We ran r2SCAN+rVV10 on monoclinic C$_5$H$_6$N$_2$OSe in P2$_1$/c and found that its energy above hull is 149 meV/atom, its cohesive energy is 4.73 eV/atom and its density is 2.10 g/cm³.
When trigonal Zn$_4$HgMg$_3$Se$_8$ in P3m1 is calculated with DFT-r2SCAN, the mean electron effective mass is 0.14 m_e.
We ran DFT-r2SCAN on TiVPd4 in Pmmm and found that its formation energy is -0.47 eV/atom.
We ran r2SCAN+rVV10 on cubic tellurium in Pm$\bar{3}$m and found that its interband ε2 (0.5 eV) is 66, its interband ε2 (0.75 eV) is 16, its interband ε2 (1 eV) is 5.9, its interband ε2 (1.25 eV) is 2.9, its interband ε2 (1.5 eV) is 1.6 and its interband ε2 (2 eV) is 0.68.
We ran r2SCAN+rVV10 on monoclinic C$_4$H$_{14}$Al$_2$N$_2$O$_{10}$P$_2$ in P2$_1$/c and found that its formation energy is -1.30 eV/atom.
When monoclinic Ti$_2$MgN$_3$ in C2/m is calculated with Meep, on r2SCAN, the wire-grid extinction ratio at 248 nm is 44.1 dB and the wire-grid transmittance at 248 nm is 39 %.
We ran DFT-r2SCAN on tetragonal arsenic anhydride and found that its energy above hull is 0.0 meV/atom, its cohesive energy is 4.06 eV/atom and its density is 4.44 g/cm³. Experimentally, As2O5 (P212121) has a cohesive energy of 4.32 eV per atom. Experimentally, As2O5 (phase not stated) has a density of 4.32 g/cm³ (described as amorphous powder).
When a (10$\bar{1}$0) slab of hexagonal Al$_3$PdRh$_2$Zr$_3$ in P$\bar{6}$2m (film thickness 6.2 Å) is calculated with MACE-MPA-0 (machine-learned potential), the surface energy is 1.76 J/m2.
We ran r2SCAN+rVV10 on monoclinic GaIn$_5$I$_6$ in C2/m and found that its energy above hull is 78 meV/atom, its cohesive energy is 2.51 eV/atom, its density is 4.91 g/cm³ and its formation energy with spin-orbit coupling is -0.411 eV/atom.
We ran DFT-r2SCAN on trigonal Sn$_2$NbTi$_3$ in P$\bar{3}$m1 and found that its shear modulus is 57.1 GPa, its Young's modulus is 149 GPa, its Poisson ratio is 0.31, its density is 7.21 g/cm³, its hydrostatic bulk modulus is 127 GPa and its universal anisotropy index is 0.33.
When pyrolusite (manganese(IV) oxide) ((001) plane strained biaxially by -0.75%) is calculated with DFT-HSE06, the calculated smallest direct gap is 1.894 eV, the largest spin moment on one atom is 2.522 μB, the energy relative to the unstrained cell is 1.601 meV/atom and the mean in-plane stress, positive in tension is -3.721 GPa. Measurements on unstrained MnO2 (P42/mnm) find a band gap of 0.26 eV (powder) and an ordered moment of 2.34 μB (for Mn).
When a (210) slab of cubic PdBiS in P2$_1$3 is calculated with DFT-r2SCAN, the work function is 4.62 eV.
We ran PBEsol+D3(BJ) on metallic silver ((111) plane strained biaxially by -1.5%) (remark: doubtful: the k-mesh, or the interpolation on it, may be too coarse) and found that its volume is 15.6 Å³/atom. In experiments on unstrained Ag (Fm-3m), the volume is 17.05 Å³/atom (293 K, diffraction).
We ran DFT-PBEsol on orthorhombic NiSr$_2$Si$_3$ in Pmm2 and found that its bulk modulus is 70 GPa.
We ran DFT-r2SCAN on Ba3Y(BO3)3 in R-3 (at 600 K) and found that its frequency below which heat is carried (50%) is 46 cm-1 and its frequency below which heat is carried (90%) is 131 cm-1.
We ran DFT-r2SCAN on cubic YbPo in Fm$\bar{3}$m and found that its volume is 33.7 Å³/atom. Experiment gives it a volume of 35.00 Å³/atom (diffraction).
We ran DFT-r2SCAN on tetragonal Pd$_5$MgAs in P4/mmm and found that its density is 9.514 g/cm³, its mean distance to the nearest neighbour is 2.581 Å, its lattice constant a is 3.971 Å, its lattice constant c is 6.987 Å and its mean distance from the Pd site to its first shell of neighbours is 2.778 Å.
When tetragonal HfZrPb$_2$O$_6$ in P4mm is calculated with MACE-MPA-0 (machine-learned potential), the volume is 14.9 Å³/atom.
When Ti3NbN in Pm-3m is calculated with DFT-r2SCAN, the wavelength (dip in reflectance) is 490 nm and the reflectance (dip in reflectance) is 53 %.
We ran r2SCAN+rVV10 with HSE06 band edges on a substitutional yttrium impurity at the cadmium site in orthorhombic rubidium cadmium trichloride in Pnma (at the chemical potential limit most favorable to the defect) and found that its formation energy with Fermi level in mid gap is -0.43 eV.
When an oxygen self-interstitial in paralstonite barium calcium carbonate (at the chemical potential limit most favorable to the defect) is calculated with r2SCAN with HSE06 band edges, the formation energy with Fermi level in mid gap is 2.12 eV.
When tetragonal NiPbNa$_4$O$_3$ in P4/mmm is calculated with DFT-r2SCAN, the volume is 14.8 Å³/atom.
When rhombohedral InY$_8$Sb$_3$Te$_4$ in R$\bar{3}$m is calculated with r2SCAN+rVV10, the shear modulus is 37.2 GPa, the Young's modulus is 93.1 GPa, the Poisson ratio is 0.25, the density is 5.99 g/cm³, the hydrostatic bulk modulus is 62.1 GPa and the universal anisotropy index is 1.3.
When the (301) surface of Cu8Si in I4/mmm is calculated with DFT-r2SCAN (remark: on (301), C next to Cu, O to Cu and Si), the energy of CO2's fragments side by side in r2SCAN is -0.17 eV.